Calculated properties

crystal	method	atomic volume [Å³ per atom]	experiment
rock-salt lithium fluoride	PBE	8.3	volume 8.17 Å³/atom (diffraction)